Task: estimate the r2SCAN+rVV10 result for Ge2TeSe (Pm).
Answer: mean on site force constant (Ge) 67 N/m, mean on site force constant (Te) 80 N/m and mean on site force constant (Se) 75 N/m

Task: estimate the r2SCAN and HSE06 result for Ba2CaCuGa2F14 (C2/c).
Answer: strongest infrared line 491 cm-1, strongest infrared line's intensity 470 km/mol, total infrared intensity 4636 km/mol and highest polar longitudinal frequency 588 cm-1

Task: estimate the PET-OMat-S (machine-learned potential) result for the (110) surface plane of Ca2Zn3Ge (Pmc2_1) (7.6 Å thick film).
Answer: surface energy 0.90 J/m2

Q: What does r2SCAN+rVV10 give for Sc2I2Cl (C2/m)?
A: The volume is 31.3 Å³/atom.

Task: estimate the r2SCAN+rVV10 result for Ti7Te12 (P-1).
Answer: volume 26.4 Å³/atom

Task: estimate the r²SCAN result for Ti2CoPd (P4/mmm).
Answer: wavelength (dip in reflectance) 610 nm and reflectance (dip in reflectance) 38 %

Q: What does r2SCAN with spin–orbit coupling give for Na3Bi2CrSe6 (C2/m)?
A: The orbital moments (spins along [1 0 0.05], Cr) is -0.006 μB and the orbital moments (spins along b, Cr) is -0.007 μB.

Task: estimate the r2SCAN+rVV10 result for Sr2NiCu (P6_3/mmc).
Answer: formation energy -0.01 eV/atom

Q: What does LDA give for AgZnPO4 (I-4)?
A: The volume is 12.9 Å³/atom.
In the lab, AgZnPO4 (P21/c) shows a volume of 14.08 Å³/atom (296 K, diffraction).

Task: estimate the r2SCAN with spin–orbit coupling result for conduction electrons in cubic Cs2AgSbCl6.
Answer: highest power factor over relaxation time (300 K) 10 ×10¹⁰ W/(m K² s), highest power factor over relaxation time (600 K) 27 ×10¹⁰ W/(m K² s) and highest power factor over relaxation time (900 K) 45 ×10¹⁰ W/(m K² s)

Task: estimate the r2SCAN with HSE06's shift result for amorphous Sb56Te28Se16 (remark: a learned potential made the glass).
Answer: refractive index at 1550 nm 5.235

Q: What does TASK give for wolframite-type NiMoO4 (P2/c) (uniaxial [010] strain of +1.6%)?
A: The largest spin moment on one atom is 1.724 μB.
Experiment gives unstrained NiMoO4 (C2/m) an ordered moment of 1.62 μB (for Ni, 1.5 K, neutron powder diffraction).

Task: estimate the r2SCAN with spin–orbit coupling result for Fe3NiAs8 (P2/m).
Answer: magnetic anisotropy constant 0.078 MJ/m³ and magnetic anisotropy energy 0.030 meV per magnetic atom

Task: estimate the r²SCAN result for NZP-type RbTi2(PO4)3.
Answer: mean phonon frequency (Rb) 83 cm-1, mean phonon frequency (Ti) 324 cm-1, mean phonon frequency (P) 642 cm-1 and mean phonon frequency (O) 502 cm-1

Task: estimate the r2SCAN with HSE06 band edges result for a native Ta interstitial in Li5TaO5 (C2/m) (in the growth limit that most favours this defect) (remark: further charges may be stable).
Answer: formation energy with Fermi level at valence band top (charge +4) -10.71 eV, formation energy with Fermi level at valence band top (charge +3) -7.20 eV and formation energy with Fermi level at valence band top (charge +2) -2.95 eV

Q: What does r2SCAN+rVV10 give for C7H8N2O3 (Pnma)?
A: The mean electron effective mass is 16.00 m_e.

Task: estimate the r2SCAN+U result for Ga2VO4 (Imma) (remark: may be too low, without LO-TO splitting).
Answer: highest phonon frequency 696 cm-1

Q: What does r2SCAN+rVV10 give for Na3ScSb2Te6 (C2/m)?
A: The mean Bader basin volume (Na) is 10.2 Å³, the mean Bader basin volume (Sc) is 12.1 Å³, the mean Bader basin volume (Sb) is 24.5 Å³ and the mean Bader basin volume (Te) is 45.2 Å³.

Task: estimate the r2SCAN+rVV10 result for C4H2P2OCl4 (P-421m).
Answer: hole mass (in the ab plane) 11 m_e

Q: What does PBE give for ZrAu2 (I4/mmm)?
A: The net magnetic moment is 0.00 μB/atom.

Q: What does r²SCAN give for SmZn5 (P6/mmm)?
A: The bulk modulus is 90 GPa.

Task: estimate the DSH result for Li3TaS3Te (R3m).
Answer: computed smallest direct gap 4.990 eV

Task: estimate the r²SCAN result for Rb2YIO6 (R-3m).
Answer: electron density of states mass 1.0 m_e, effective density of conduction states at 300 K 2.6e+19 per cm³, distance to the next conduction band 1.04 eV, hole mass 6.6 m_e, hole density of states mass 5.6 m_e and effective density of valence states at 300 K 3.3e+20 per cm³

Q: What does r2SCAN with the coupling to phonons give for LiMgB2 (R3m) (spin-orbit: if heavy)?
A: The Sommerfeld coefficient γ in r2SCAN, with any correction for spin-orbit coupling is 4.89 mJ/(mol K²).

Q: What does r2SCAN+rVV10 give for Cs2KZrCl6 (Fm-3m)?
A: The mean Bader basin volume (Cs) is 41.3 Å³, the mean Bader basin volume (K) is 18.6 Å³, the mean Bader basin volume (Zr) is 13.7 Å³ and the mean Bader basin volume (Cl) is 34.7 Å³.

Task: estimate the r²SCAN result for the (111) surface plane of Cd2SiO4 (Fddd).
Answer: surface ionization energy 5.36 eV

Q: What does r²SCAN give for Zn4MnSe5 (Cm)?
A: The mean electron effective mass is 0.18 m_e.

Task: estimate the r²SCAN result for Hf4Ni2S (C2/m).
Answer: states at the Fermi level 0.57 per eV per atom

Q: What does EV93 give for the (110) surface plane of Rh4Co (I4/m) (4.2 Å thick film)?
A: The density of states within about 0.2 eV of the Fermi level is 1.611 states/eV per atom, the spin polarisation near the Fermi level is -7.65 % and the largest spin moment on one atom is 2.136 μB.

Q: What does r²SCAN give for Sc3N2 (R-3m)?
A: The states at the Fermi level per eV per atom of its element (Sc 3d) is 0.78 and the states at the Fermi level per eV per atom of its element (N 2p) is 0.037.

Task: estimate the r²SCAN result for Sc2Pd9Bi (P4/mmm).
Answer: unscreened plasma energy of free electrons 2.81 eV, least unscreened plasma energy over polarisations 2.19 eV, sunlight absorbed by an opaque piece 42 %, daylight through a 10 nm film 14 %, width of hyperbolic range 0.00 eV and mean interband ε2 from 800 to 2500 nm 37

Task: estimate the DD-RSH-CAM result for a S vacancy in ordered CdSe0.2S0.8 (R3m) (Wyckoff position 3a (0, 0, 0.25)) (remark: further charges may be stable).
Answer: transition level above valence band (+2/0) 1.43 eV and transition level below conduction band (+2/0) 0.79 eV